First-principles data

* ordered Cd0.25Zn0.75Se in #215, Se 3d5/2 core level: hybrid DFT (HSE06) BE relative to the VBM 52.47 eV
* Pb2S in #59: r2SCAN+rVV10 formation enthalpy -0.43 eV atom⁻¹
* monoclinic Ba2BiTaO6, -1% uniaxial strain along [001]: hybrid DFT (HSE06) calculated energy band gap 3.56 eV; vs experimental value: Ba2BiTaO6 (R-3): band gap 3.2 eV (film, 40 nm, optical absorption)
* Ba2YCu5S6 in #12, (100) surface, terminated by Ba over S, from the bulk band edges: DFT (r2SCAN) surface electron affinity χ 1.38 eV
* Li2V2O5F2 in #9: DFT (r2SCAN) energy above the convex hull 72 meV/atom, cohesive energy of the solid 5.24 eV atom⁻¹, calculated density 3.12 g/cm³
* PdPtZnPb in #63: DFT (r2SCAN) calculated density 13.51 g/cm³, energy above the lowest-energy combination of other phases 66 meV/atom, cohesive energy of the solid 3.92 eV atom⁻¹, DOS at EF 0.33 per eV per atom
* Ca2NbN3 in #15: DFT (r2SCAN) (remark: has imaginary modes; without LO-TO splitting) top zone-centre optical mode 759 cm⁻¹
* Ni2CuAl3 in #164: DFT (PBEsol) lowest zone-centre optic mode frequency (negative when imaginary) 122.0 cm⁻¹
* fcc calcium metal: DFT-LDA C44 12.41 GPa, VRH Poisson's ratio 0.327; vs experimental value: C44 16.3 GPa (inelastic neutron scattering), Poisson's ratio 0.31 (fcc, polycrystal, derived from measured elastic moduli)
* ordered Ge0.8Si0.2Te in #160, temperature: 600, bands: hse06, carriers: electrons, doping: 19: strained cells' levels (r2SCAN, without spin-orbit coupling) electron deformation potential 2.7 eV
* Ag3Sn in #44, (101) surface, terminated by AgSn over 2 Ag: DFT (r2SCAN) work function 4.43 eV
* Cu3POSe3 in Cm: DFT (r2SCAN) longitudinal piezoelectric e constant maximised over direction 0.90 C/m2, highest longitudinal piezoelectric charge constant d 11.1 pC/N, max. shear d coefficient 12.8 pC/N, absolute value of the hydrostatic piezoelectric modulus dh 8.2 pC/N, effective g33 along the optimum direction 111 mV m/N, max. thickness-mode k² 8.2 %
* ordered ScTe0.5S0.5 in #194, -3.6% biaxial strain in the (0001) plane, other dimensions held: DFT (r2SCAN) electronic density of states near the Fermi level (within about 0.2 eV) 0.288 states/eV per atom, strain energy 35.13 meV/atom, mean biaxial stress (tension positive) -8.075 GPa
* baddeleyite (zirconium(IV) oxide), H_i–V_Zr: hybrid DFT (HSE06) (remark: v_Zr can rearrange into a lower defect) binding energy Eb for EF at midgap (energy cost of separating the pair) 2.30 eV, binding energy Eb for EF at the CBM (energy cost of separating the pair) -0.11 eV
* ZrSiO4 in I41/amd, interstitial Si, in the growth that favours it most: r2SCAN with HSE06 band edges formation energy with the Fermi level at midgap 3.10 eV
* Hg2Co2O2(SO4)2·H2O in #57: r2SCAN+U energy offset ΔE to the next same-spin valence band 0.00 eV
* HgCdTe2 in P3221: HSE06+D3 total magnetic moment per atom 0.00 μB per atom
* Cs2PtHgBr6 in #139, (100) surface, 15.6 Å film: hybrid DFT (HSE06) surface electron affinity χ 4.37 eV
* cubic NaF(100)/cubic Li2Te(110), coincidence cell 4: r2SCAN+rVV10 interface separation energy 0.320 J/m², minimum interfacial distance 1.96 Å, potential step due to the interface dipole -2.19 eV
* Hf2CCl2 in #164: r2SCAN+D4 formation enthalpy -1.71 eV atom⁻¹
* RbCo2Se2 in I4/mmm: DFT (PBEsol) C13 31.17 GPa, C33 59.00 GPa, C44 28.76 GPa, largest single-site spin moment (m_max) 0.765 Bohr magnetons, VRH Poisson's ratio 0.241, polycrystalline longitudinal elastic wave velocity vl 3.825 km s⁻¹; vs experimental value: ordered moment 0.59 μB (single crystal, for Co, SQUID-VSM magnetisation)
* Ni2Mn3Sb(PO4)6 in #1: r2SCAN+U main component Vzz of the EFG tensor at Sb -2.23 ×10²¹ V/m², EFG asymmetry parameter η at the Sb site 0.95, magnitude of the Sb quadrupole coupling constant 29.3 MHz, highest nuclear quadrupole resonance frequency of antimony 7.81 MHz
* In0.1Sc0.9TaO4 in P2/c, random alloy: DFT (r2SCAN) ΔE_mix 1.0 meV/atom, mixing enthalpy interaction parameter 0.068 eV per shared site, calculated density 7.03 g/cm³, V/V_Vegard − 1 0.0 %
* IrSbS in #29, at 600 K: DFT (r2SCAN) cubic anharmonic force as a percentage of the harmonic force at classical thermal displacements 16, 4ph percentage of the scattering rate of heat-carrying modes 6, percentage of lattice thermal conductivity from wave-like tunnelling 1